r2SCAN gives Ba(OH)2·H2O in Pmc21 an index of refraction for a-polarized light of 1.687, a n (E ∥ b) of 1.647 and an index of refraction for c-polarized light of 1.623.
r²SCAN+rVV10 gives In2Se3 in Cc (remark: without LO-TO splitting) a maximum zone-center phonon frequency (no LO-TO splitting) of 235 cm-1. When In2Se3 (3-layer polytype, R3m) is measured, the highest zone-centre phonon is 247.5 cm⁻¹ (powder, Raman).
PBEsol gives tetragonal Sc$_{2}$HfGaC in P4/mmm a formation energy per atom of -0.68 eV per atom.
HSE06 predicts that monoclinic KNa$_{5}$Br$_{6}$ in C2/m has a computed E$_{g}$ (direct) of 5.43 eV, a computed band gap with SOC of 5.26 eV and a computed spin-orbit-corrected direct band-gap energy of 5.26 eV.
r²SCAN+U gives orthorhombic CsNiPdF$_{5}$ in Imma (for T = 300 K) a cutoff frequency for 50% of the phonon heat transport of 112 cm-1 and a cutoff frequency for 90% of the phonon heat transport of 335 cm-1.
evGW@r²SCAN gives BaSbO3 in R-3 (-0.75% biaxial strain in the (11-20) plane) a computed E$_{g}$^dir of 3.192 eV. As measured, unstrained BaSbO3 (breathing-distorted cubic perovskite, Fm-3m) has a smallest direct gap of 2.54 eV (powder, 300 K, diffuse reflectance spectroscopy).
r²SCAN+rVV10 gives NaCaAcCl6 in P-31c an Ac 6d PDOS per atom integrated over occupied states of 1.5, an Ac 5f PDOS per atom integrated over occupied states of 0.4, an actinium 5f band centre (filled states only, valence band top at zero) of -1.04 eV, a Cl 3p PDOS per atom integrated over occupied states of 5.6 and a chlorine 3p band centre (filled states only, valence band top at zero) of -1.12 eV.
r²SCAN+rVV10 predicts that tetragonal La$_{4}$InSb$_{2}$ in I$\bar{4}$2d has an ω$_{p}$ of 1.42 eV, an rms band velocity at the Fermi level of 1.70 ×10⁵ m/s, a ρλ of 46.3 ×10⁻¹⁶ Ω m², a plasma frequency along the direction where it is lowest of 1.38 eV, a maximum Drude plasma frequency of 1.49 eV and an electrical resistivity times electron mean free path (ρ·λ) for transport along the best axis of 43.7 ×10⁻¹⁶ Ω m².
r²SCAN+U+rVV10 predicts that monoclinic CsMnFe$_{2}$Br$_{8}$ in Cm has a b-axis hole mass m$_{h}$,b of 3.3 m_0 and a hole effective mass along the a axis of 27 m_0.
r²SCAN+D3(BJ)-ATM predicts that Ta3Nb2Bi in Cmmm has an electronic density of states near the Fermi level (within about 0.4 eV) of 0.664 states/eV per atom and a mixing energy relative to Nb$_{5}$Bi and Ta$_{5}$Bi in the Cmmm structure of 15.58 meV/atom.
r2SCAN predicts that tetragonal Ti$_{2}$MoFe in P4/mmm has an ω$_{p}$ of 4.78 eV, an rms band velocity at the Fermi level of 3.50 ×10⁵ m/s, a ρλ of 8.25 ×10⁻¹⁶ Ω m², a plasma frequency along the direction where it is lowest of 2.60 eV, a maximum Drude plasma frequency of 5.55 eV and an electrical resistivity times electron mean free path (ρ·λ) for transport along the best axis of 6.08 ×10⁻¹⁶ Ω m².
r²SCAN+rVV10 predicts that triclinic C$_{14}$H$_{10}$CuN$_{2}$O$_{8}$ in P$\bar{1}$ has an electron DOS effective mass of 9.1 m_0, an effective density of states in the conduction band at 300 K of 6.9e+20 cm^-3, a splitting between the lowest CB and the next like-spin CB of 0.39 eV, a spin splitting between the conduction band edges of 0.00 eV, a valence-band density-of-states effective mass of 21 m_0 and a hole effective density of states (Nv) at 300 K of 2.4e+21 cm^-3.
r²SCAN+SOC gives rhombohedral AgAuF$_{6}$ in R$\bar{3}$ (remark: The undoped crystal's own electrons and holes change the coefficient by 10 μV/K or more up to 10¹⁸ per cm³ at 600 K and up to 10¹⁹ at 900 K, and the second set's often at heavier doping and lower temperature too. Those values hang on the gap, and on giving electrons and holes the same relaxation time. r2SCAN usually makes a gap too narrow. HSE06 gives these bands a gap of 1.39 eV) an intrinsic carrier density at 600 K of 3.2e+17 cm^-3 and an intrinsic carrier density at 900 K of 7.7e+18 cm^-3.
PBEsol gives a thin film exposing the (11$\bar{2}$0) face of gadolinium(III) oxide (Gd$_{2}$O$_{3}$) (thickness of about 7 Å, with substitution of the outermost Gd by Ga) a total magnetic moment per atom of 1.40 Bohr magnetons per atom.
r²SCAN+rVV10 predicts that trigonal GeSiAsP in P3m1 (for T = 600 K) has a median mean free path of heat-carrying phonons of 87 nm, a thermal-conductivity-weighted median phonon group velocity of 2.9 km/s and a median relaxation time of heat-carrying phonons of 30 ps.
r²SCAN+rVV10 gives orthorhombic C$_{3}$HO$_{6}$Tb in Pnma (remark: 4f levels left out) a ΔE$_{hull}$ of 73 meV/atom and a mass per unit volume of 4.04 g/cm^3.